DFT results

Q: What does PBEsol give for ordered Ta0.5Nb0.5 (space group Cmmm)?
A: The lowest optical-branch frequency at the BZ center (negative for an imaginary mode) is 116.8 cm-1, the mean coefficient of linear thermal expansion at T = 300 K is 6.932 10⁻⁶/K, the overall Grueneisen parameter (T = 300 K) is 1.725, the heat capacity C_p at 300 K is 25.23 J/(mol K) and the entropy S at T = 298.15 K is 38.19 J/(mol K).

Task: estimate the PBEsol result for CaCuAs (space group P63/mmc).
Answer: lowest optical-branch frequency at the BZ center (negative for an imaginary mode) 81.31 cm-1, mean coefficient of linear thermal expansion at T = 300 K 13.70 10⁻⁶/K, overall Grueneisen parameter (T = 300 K) 1.322, heat capacity C_p at 300 K 72.39 J/(mol K) and entropy S at T = 298.15 K 103.56 J/(mol K)

Task: estimate the r2SCAN result for Pb3SSe2 (space group P-3m1).
Answer: lowest optical-branch frequency at the BZ center (negative for an imaginary mode) 32.92 cm-1, mean coefficient of linear thermal expansion at T = 300 K 24.51 10⁻⁶/K, CTE perpendicular to c at 300 K 25.19 10⁻⁶/K, linear thermal expansion coefficient parallel to the c axis at 300 K 23.15 10⁻⁶/K, overall Grueneisen parameter (T = 300 K) 2.772 and heat capacity C_p at 300 K 155.82 J/(mol K)

Task: estimate the PET-OMAD-S (machine-learned potential) result for Sc5InN6 (space group P-3m1).
Answer: lowest optical-branch frequency at the BZ center (negative for an imaginary mode) 90.51 cm-1, mean coefficient of linear thermal expansion at T = 300 K 8.130 10⁻⁶/K, overall Grueneisen parameter (T = 300 K) 1.693, heat capacity C_p at 300 K 235.3 J/(mol K) and entropy S at T = 298.15 K 213.1 J/(mol K)

Task: estimate the PBEsol result for Hf3TiO8 (space group P-43m).
Answer: lowest optical-branch frequency at the BZ center (negative for an imaginary mode) 104.7 cm-1, mean coefficient of linear thermal expansion at T = 300 K 6.940 10⁻⁶/K, overall Grueneisen parameter (T = 300 K) 1.698, heat capacity C_p at 300 K 227.2 J/(mol K) and entropy S at T = 298.15 K 226.4 J/(mol K)

Task: estimate the r2SCAN result for MgAg2SiS4 (space group I-4).
Answer: lowest optical-branch frequency at the BZ center (negative for an imaginary mode) 30.96 cm-1, mean coefficient of linear thermal expansion at T = 300 K 5.836 10⁻⁶/K, overall Grueneisen parameter (T = 300 K) 0.658, heat capacity C_p at 300 K 176.32 J/(mol K) and entropy S at T = 298.15 K 255.44 J/(mol K)

Task: estimate the r2SCAN result for MgMoO4 (space group Cmcm).
Answer: lowest optical-branch frequency at the BZ center (negative for an imaginary mode) 113.6 cm-1, mean coefficient of linear thermal expansion at T = 300 K 10.36 10⁻⁶/K, overall Grueneisen parameter (T = 300 K) 0.837, heat capacity C_p at 300 K 109.80 J/(mol K) and entropy S at T = 298.15 K 108.30 J/(mol K)
When MgMoO4 (C2/m) is measured, the heat capacity is 26.57 cal/(mol K) (298 K) and the standard entropy is 118.8 J/(mol K) (298 K).

Task: estimate the PBEsol result for Ca2Rh (space group Fm-3m).
Answer: lowest optical-branch frequency at the BZ center (negative for an imaginary mode) 134.2 cm-1, mean coefficient of linear thermal expansion at T = 300 K 15.41 10⁻⁶/K, overall Grueneisen parameter (T = 300 K) 1.317, heat capacity C_p at 300 K 75.00 J/(mol K) and entropy S at T = 298.15 K 121.17 J/(mol K)

Task: estimate the PBEsol result for MgB (space group R-3m).
Answer: lowest optical-branch frequency at the BZ center (negative for an imaginary mode) 201.7 cm-1, mean coefficient of linear thermal expansion at T = 300 K 9.306 10⁻⁶/K, CTE perpendicular to c at 300 K 7.202 10⁻⁶/K, linear thermal expansion coefficient parallel to the c axis at 300 K 13.52 10⁻⁶/K, overall Grueneisen parameter (T = 300 K) 1.070 and heat capacity C_p at 300 K 36.10 J/(mol K)

Task: estimate the r2SCAN result for ordered Sn0.25Si0.75 (space group P2/m).
Answer: lowest optical-branch frequency at the BZ center (negative for an imaginary mode) 54.77 cm-1, mean coefficient of linear thermal expansion at T = 300 K 4.277 10⁻⁶/K, overall Grueneisen parameter (T = 300 K) 0.652, heat capacity C_p at 300 K 21.30 J/(mol K) and entropy S at T = 298.15 K 24.30 J/(mol K)

Q: What does PET-OMAD-S (machine-learned potential) give for Ga2SSe2 (space group Imm2)?
A: The lowest optical-branch frequency at the BZ center (negative for an imaginary mode) is 67.00 cm-1, the mean coefficient of linear thermal expansion at T = 300 K is 5.293 10⁻⁶/K, the overall Grueneisen parameter (T = 300 K) is 0.280, the heat capacity C_p at 300 K is 116.10 J/(mol K) and the entropy S at T = 298.15 K is 174.50 J/(mol K).

Task: estimate the r2SCAN result for CsSbO2 (space group C2/c).
Answer: lowest optical-branch frequency at the BZ center (negative for an imaginary mode) 48.65 cm-1, mean coefficient of linear thermal expansion at T = 300 K 28.43 10⁻⁶/K, overall Grueneisen parameter (T = 300 K) 1.167, heat capacity C_p at 300 K 87.32 J/(mol K) and entropy S at T = 298.15 K 131.80 J/(mol K)

Task: estimate the PBEsol result for VRh (space group Cmmm).
Answer: lowest optical-branch frequency at the BZ center (negative for an imaginary mode) 140.0 cm-1, mean coefficient of linear thermal expansion at T = 300 K 8.048 10⁻⁶/K, overall Grueneisen parameter (T = 300 K) 2.072, heat capacity C_p at 300 K 48.06 J/(mol K) and entropy S at T = 298.15 K 58.78 J/(mol K)

Task: estimate the r2SCAN result for ordered NiGa0.5Al0.5 (space group P4/mmm).
Answer: lowest optical-branch frequency at the BZ center (negative for an imaginary mode) 160.6 cm-1, mean coefficient of linear thermal expansion at T = 300 K 12.93 10⁻⁶/K, overall Grueneisen parameter (T = 300 K) 2.116, heat capacity C_p at 300 K 47.46 J/(mol K) and entropy S at T = 298.15 K 58.68 J/(mol K)

Q: What does PBEsol give for ScSbO4 (space group Cmmm)?
A: The lowest optical-branch frequency at the BZ center (negative for an imaginary mode) is 112.4 cm-1, the average ε_∞ is 4.555, the mean coefficient of linear thermal expansion at T = 300 K is 3.801 10⁻⁶/K, the overall Grueneisen parameter (T = 300 K) is 0.796, the heat capacity C_p at 300 K is 111.54 J/(mol K) and the entropy S at T = 298.15 K is 102.12 J/(mol K).

Q: What does PET-OMAD-S (machine-learned potential) give for HfTi2O (space group Cmmm)?
A: The lowest optical-branch frequency at the BZ center (negative for an imaginary mode) is 146.7 cm-1, the mean coefficient of linear thermal expansion at T = 300 K is 9.709 10⁻⁶/K, the overall Grueneisen parameter (T = 300 K) is 1.575, the heat capacity C_p at 300 K is 87.12 J/(mol K) and the entropy S at T = 298.15 K is 99.84 J/(mol K).

Q: What does PET-OMAD-S (machine-learned potential) give for Al2S2Te (space group I41md)?
A: The lowest optical-branch frequency at the BZ center (negative for an imaginary mode) is 64.49 cm-1, the mean coefficient of linear thermal expansion at T = 300 K is 2.419 10⁻⁶/K, the overall Grueneisen parameter (T = 300 K) is 0.140, the heat capacity C_p at 300 K is 108.65 J/(mol K) and the entropy S at T = 298.15 K is 145.95 J/(mol K).

Task: estimate the r2SCAN result for marcasite FeTe2 (space group Pnnm) (under 1.5 GPa).
Answer: lowest optical-branch frequency at the BZ center (negative for an imaginary mode) 117.5 cm-1, mean coefficient of linear thermal expansion at T = 300 K 8.835 10⁻⁶/K, overall Grueneisen parameter (T = 300 K) 1.499, heat capacity C_p at 300 K 70.77 J/(mol K) and entropy S at T = 298.15 K 92.85 J/(mol K)
As measured, FeTe2 (Pnnm) at ambient pressure has a standard entropy of 100.2 J/(mol K) (298.15 K, calorimetry). As measured, FeTe2 (ε, Pnnm) at ambient pressure has a heat capacity of 17.621 cal/(mol K) (298 K).

Q: What does r2SCAN give for YRhTe (space group F-43m)?
A: The lowest optical-branch frequency at the BZ center (negative for an imaginary mode) is 135.7 cm-1, the mean coefficient of linear thermal expansion at T = 300 K is 10.77 10⁻⁶/K, the overall Grueneisen parameter (T = 300 K) is 1.969, the heat capacity C_p at 300 K is 73.38 J/(mol K) and the entropy S at T = 298.15 K is 111.54 J/(mol K).

Task: estimate the r2SCAN result for sylvanite AuAgTe4.
Answer: lowest optical-branch frequency at the BZ center (negative for an imaginary mode) 42.74 cm-1, mean coefficient of linear thermal expansion at T = 300 K 14.83 10⁻⁶/K, overall Grueneisen parameter (T = 300 K) 0.957, heat capacity C_p at 300 K 148.32 J/(mol K) and entropy S at T = 298.15 K 285.96 J/(mol K)

Q: What does r2SCAN give for Ni2P (space group Fm-3m)?
A: The lowest optical-branch frequency at the BZ center (negative for an imaginary mode) is 235.4 cm-1, the mean coefficient of linear thermal expansion at T = 300 K is 10.29 10⁻⁶/K, the overall Grueneisen parameter (T = 300 K) is 1.909, the heat capacity C_p at 300 K is 69.15 J/(mol K) and the entropy S at T = 298.15 K is 77.25 J/(mol K).
Measurements on Ni2P (P-62m) find a linear thermal expansion coefficient of 15.05 10⁻⁶/K (300 to 1073 K), a heat capacity of 64.81 J/(mol K) (298 K) and a standard entropy of 77.4 J/(mol K) (298 K).

Task: estimate the r2SCAN result for Sr2Sn (space group Fm-3m).
Answer: lowest optical-branch frequency at the BZ center (negative for an imaginary mode) 110.5 cm-1, mean coefficient of linear thermal expansion at T = 300 K 14.26 10⁻⁶/K, overall Grueneisen parameter (T = 300 K) 1.214, heat capacity C_p at 300 K 74.67 J/(mol K) and entropy S at T = 298.15 K 139.86 J/(mol K)

Q: What does r2SCAN give for ScNiSn (space group F-43m)?
A: The lowest optical-branch frequency at the BZ center (negative for an imaginary mode) is 166.5 cm-1, the mean coefficient of linear thermal expansion at T = 300 K is 10.68 10⁻⁶/K, the overall Grueneisen parameter (T = 300 K) is 1.586, the heat capacity C_p at 300 K is 73.95 J/(mol K) and the entropy S at T = 298.15 K is 102.57 J/(mol K).

Task: estimate the PBEsol result for NiAl5 (space group C2/m).
Answer: lowest optical-branch frequency at the BZ center (negative for an imaginary mode) 114.0 cm-1, mean coefficient of linear thermal expansion at T = 300 K 18.39 10⁻⁶/K, overall Grueneisen parameter (T = 300 K) 2.287, heat capacity C_p at 300 K 141.60 J/(mol K) and entropy S at T = 298.15 K 166.14 J/(mol K)